{"formula": "Ta2Co2Au", "sg": "P4/mbm", "xc": "DFT (r2SCAN)", "mean Bader basin volume (Ta) [Å³]": 13.4, "mean Bader basin volume (Co) [Å³]": 13.2, "mean Bader basin volume (Au) [Å³]": 19.9}
{"formula": "rooseveltite (BiAsO4)", "case": "As vacancy (V_{As}), defect formation energy minimized over growth conditions", "xc": "r2SCAN with HSE06 band edges", "formation energy with Fermi level at valence band top (charge +2) [eV]": 0.89, "formation energy with Fermi level at valence band top (charge 0) [eV]": 4.71, "formation energy with Fermi level at valence band top (charge -1) [eV]": 6.42, "formation energy with Fermi level at valence band top (charge -2) [eV]": 8.97, "formation energy with Fermi level at valence band top (charge -3) [eV]": 11.61, "formation energy with Fermi level at valence band top (charge -5) [eV]": 15.79}
{"formula": "Mg2 S1 Se1", "sg": "#156", "case": "1/1 SL", "xc": "TASK", "theoretical band gap [eV]": 5.4}
{"formula": "F3 Fe1 Rb1", "sg": "#65", "xc": "r2SCAN+U", "net moment [μB per atom]": 0.0, "experimental value": "F3 Fe1 Rb1 (phase not stated): saturation moment per atom 0.103 μB (1.46 K, weak spontaneous moment)"}
{"formula": "Ca1 Cd3", "sg": "#221", "xc": "DFT (PBEsol)", "density of states within about 0.2 eV of the Fermi level [states/eV per atom]": 0.547, "mean Fermi velocity [10⁵ m/s]": 8.092, "Drude plasma energy (mean over directions) [eV]": 7.499, "resistivity times mean free path, ρλ (mean over directions) [10⁻¹⁶ Ω m²]": 8.779}
{"formula": "In2 S1 Se3 Zn1", "sg": "#1", "xc": "r2SCAN+rVV10 shifted to the HSE06 gap", "refractive index at long wavelengths": 2.55, "electronic permittivity": 6.50, "refractive index at 589 nm": 2.87, "birefringence at long wavelengths": 0.050, "birefringence at 589 nm": 0.157, "onset of direct absorption at 1 per μm [eV]": 2.11}
{"formula": "pyrochlore Sm2Tc2O7", "xc": "DFT (r2SCAN)", "mean Bader basin volume (Sm) [Å³]": 14.8, "mean Bader basin volume (Tc) [Å³]": 11.0, "mean Bader basin volume (O) [Å³]": 12.5}
{"formula": "Br1 Cl3 Pu1 Rb1", "sg": "#12", "xc": "r2SCAN+rVV10 shifted to the HSE06 gap", "refractive index at 589 nm (at 28° from c)": 1.74, "refractive index at 589 nm (along b)": 1.78, "refractive index at 589 nm (at 11° from a)": 1.78}
{"formula": "Ca1 F2", "sg": "#225", "xc": "HSEsol", "electronic permittivity": 2.15, "experimental value": "electronic permittivity 2.02 (295 K, infrared reflectivity)"}
{"formula": "Li1 S2 Si1", "sg": "#13", "case": "bands: hse06, direction: fastest, kelvin: 300, field: 100, length: 50", "xc": "ensemble Monte Carlo (on r2SCAN's valleys corrected by HSE06)", "remark": "with couplings borrowed from higher states", "maximum drift velocity of electrons [10⁷ cm/s]": 0.54, "field at which electrons reach 90% of their maximum velocity [kV/cm]": 1500, "drift velocity of electrons at 100 kV/cm [10⁷ cm/s]": 0.08, "mean energy of electrons at 100 kV/cm [eV]": 0.041, "mean velocity of electrons over their first 50 nm at 100 kV/cm [10⁷ cm/s]": 0.0759, "electron mobility along the field by Monte Carlo [cm²/(V s)]": 8}
{"formula": "LaNiP", "sg": "P63/mmc", "xc": "DFT (r2SCAN)", "highest phonon frequency [cm-1]": 326, "mean phonon frequency [cm-1]": 171, "Debye temperature of the mean phonon frequency [K]": 329, "widest phonon gap [cm-1]": 34, "zero point energy [meV/atom]": 31.9, "isochoric specific heat at 298 K [J/(g K)]": 0.306}
{"formula": "C4 Ge2 Si3 Sn3", "sg": "#156", "xc": "r2SCAN+rVV10", "density of states within about 0.4 eV of the Fermi level [states/eV per atom]": 0.123}
{"formula": "Bi1 Pd6 Ta1", "sg": "#123", "case": "neutral Pd-on-Bi antisite (Pd_{Bi}), relative to the pure elements, supercell of 32 atoms", "xc": "DFT (PBEsol)", "defect formation energy [eV]": -0.3}
{"formula": "Cl1 Cs2 H1 O1", "case": "(010) thin film, thickness t ≈ 9 Å (ordered-cell indices), Rb substitution at the outermost Cs sites", "xc": "HISS", "ionization potential [eV]": 6.4}
{"formula": "Ag1 S4 Se2 Ta2", "sg": "#12", "xc": "r2SCAN+rVV10", "mean Bader basin volume (Ag) [Å³]": 19.2, "mean Bader basin volume (Ta) [Å³]": 12.2, "mean Bader basin volume (Se) [Å³]": 26.2, "mean Bader basin volume (S) [Å³]": 23.2}
{"formula": "Ba1 N2 Pu1", "sg": "#194", "xc": "DFT (r2SCAN)", "mean Bader charge (Ba) [e]": 1.28, "mean Bader charge (Pu) [e]": 1.99, "mean Bader charge (N) [e]": -1.64}
{"formula": "tetragonal scheelite BiVO4", "case": "native Bi interstitial (Bi_{i}), defect formation energy minimized over growth conditions", "xc": "r2SCAN with HSE06 band edges", "formation energy with Fermi level at valence band top (charge +3) [eV]": -2.85, "formation energy with Fermi level at valence band top (charge +1) [eV]": 2.42}
{"formula": "Al3 Co1 Mg3 Si2", "sg": "#189", "xc": "DFT (r2SCAN)", "plasma frequency [eV]": 4.62, "rms Fermi velocity [×10⁵ m/s]": 7.77, "resistivity times mean free path [×10⁻¹⁶ Ω m²]": 19.1, "lowest plasma frequency [eV]": 2.79, "highest plasma frequency [eV]": 6.95, "resistivity times mean free path along best axis [×10⁻¹⁶ Ω m²]": 9.22}
{"formula": "Sc2RhGa8", "sg": "P4/mmm", "xc": "DFT (r2SCAN)", "electrons per atom (filled shells, Ga 4p)": 2.0, "band centre from the Fermi level (filled shells, Ga 4p) [eV]": -3.93}
{"formula": "Cs1 F8 Os1", "sg": "#129", "xc": "DFT (r2SCAN)", "largest spin moment within a sphere [μB]": 0.48}
{"formula": "As2 Ga6 P3 Sb1", "sg": "#156", "xc": "DFT (LDA)", "energy of formation [eV per atom]": -0.3}
{"formula": "C8H9FN6O", "sg": "P-1", "xc": "r2SCAN+rVV10 shifted to the HSE06 gap", "onset of direct absorption at 1 per μm [eV]": 4.17, "theoretical onset above band gap [eV]": 0.15, "onset of direct absorption at 10 per μm [eV]": 4.30, "direct absorption at 589 nm [per μm]": 0.00, "efficiency of an ideal solar cell 0.5 μm thick by direct absorption [%]": 0.0}
{"formula": "rhombohedral NaYS2(0001)/orthorhombic Ba2ZnAs2(010) stack", "xc": "r2SCAN+rVV10", "work of separation [J/m²]": 0.651, "shortest distance across [Å]": 2.75, "interface dipole [eV]": -1.21}
{"formula": "P2 Sr1 Zn2", "sg": "#164", "xc": "DFT (r2SCAN)", "electronic permittivity by r2SCAN": 9.51}